r2SCAN+U run on KCuRhF6 in Imma finished: average volume per atom = 15.2 Å^3/atom
r2SCAN run on BaNbNO2 in P4mm finished: average volume per atom = 14.6 Å^3/atom
GFN1-xTB (tight binding) run on InN in P4_2/mnm finished: average volume per atom = 18.4 Å^3/atom [experimental value: InN (P63mc): volume 15.39 Å³/atom (diffraction)]
MACE-MPA-0 (machine-learned potential) run on Cs2ZnSnTeSe3 in Cm finished: average volume per atom = 36.6 Å^3/atom
vdW-DF2 run on La6SbAs3Se2 in C2 finished: average volume per atom = 32.6 Å^3/atom
PBEsol run on ErPtO2 in R-3m finished: average volume per atom = 14.9 Å^3/atom
PBEsol run on CsRbLi2Zn2O4 in C222, [001] axis strained uniaxially by -2% finished: average volume per atom = 14.2 Å^3/atom
r2SCAN run on Zr2AlO in P63/mmc finished: average volume per atom = 16.0 Å^3/atom
r2SCAN+rVV10 run on wurtzite CdTe in P6_3mc finished: average volume per atom = 34.7 Å^3/atom [experimental value: CdTe (F-43m): volume 34.01 Å³/atom (diffraction)]
HISS run on CoCu5Al4 in P3m1 (remark: doubtful: the run may have ended in a false, metastable or unconverged electronic or spin state) finished: average volume per atom = 13.6 Å^3/atom
r2SCAN run on TmAgSn in P-62m finished: average volume per atom = 22.8 Å^3/atom
optB88-vdW run on NbSnPtSe6 in R3 finished: average volume per atom = 25.4 Å^3/atom
HSE06 run on IrPtAg2Al4 in P4mm finished: average volume per atom = 15.2 Å^3/atom
r2SCANh run on Zn5SeS4 in I-4m2 finished: average volume per atom = 20.2 Å^3/atom
r2SCAN run on Sn3P4 in P-43m, under biaxial strain of -0.8% in the (111) plane finished: average volume per atom = 24.9 Å^3/atom
AM05 run on TiS3 in P2_1/m (remark: it relaxed far from the starting structure) finished: average volume per atom = 26.1 Å^3/atom [experimental value: volume 18.12 Å³/atom (293 K, diffraction)]